Cr1 Mo2 S2 Se4 (space group P3m1, #156) | HSE06 hybrid DFT (remark: not the ground state; doubtful) | computed band-gap energy 0.00 eV
Bi1 Cu6 Se6 (space group Pnma, #62) | HSE06 hybrid DFT | computed band-gap energy 0.00 eV
F1 O3 Se1 Y1 (space group P-1, #2) | HSE06 hybrid DFT | computed band-gap energy 5.70 eV
orthorhombic Cu₃Ge, (001) in-plane biaxial strain of +1.5% | r2SCAN+SOC | computed band-gap energy 0.00 eV
Al2 In2 P1 Sb3 (space group R3m, #160) | HSE06 hybrid DFT | computed band-gap energy 0.25 eV
As1 Cs2 F6 Na1 (space group Fm-3m, #225) | HSE06 hybrid DFT | computed band-gap energy 6.01 eV
Bi5Fe2O12 (space group P1) | r2SCANh | computed band-gap energy 1.33 eV
C1 Ge1 (space group P4₂/mnm, #136) | PBEsol+SOC | computed band-gap energy 2.09 eV
Ge1 Ni6 Te2 (space group I4mm, #107) | HSE06 hybrid DFT | computed band-gap energy 0.00 eV
O4 Pb1 Te1 (space group C2/c, #15) | HSE06 hybrid DFT | computed band-gap energy 3.17 eV
ilmenite-type CaSnO₃, sheared by +2.25% between the [1-100] and [11-20] axes | HSE06 hybrid DFT | computed band-gap energy 4.71 eV [expt.: unstrained CaSnO3 (R-3): band gap = 4.4 eV (powder, optical absorption)]
Al3 Ga1 P2 Sb2 (space group Cm, #8) | AM05 | computed band-gap energy 0.45 eV
Pd2 Rh1 Se6 (space group C2/m, #12) | r2SCAN+rVV10 | computed band-gap energy 0.00 eV
Cd1 Se3 Te2 Zn4 (space group Cm, #8), (001) in-plane biaxial strain of +1.6% | B3PW91 | computed band-gap energy 1.89 eV
LuOsPd (space group P3) | r2SCAN meta-GGA | computed band-gap energy 0.00 eV
Cu2 Li2 Se1 Te1 (space group P-6m2, #187) | WC (remark: doubtful: it relaxed to a cell whose proportions differ from the given one's by over 8%) | computed band-gap energy 0.00 eV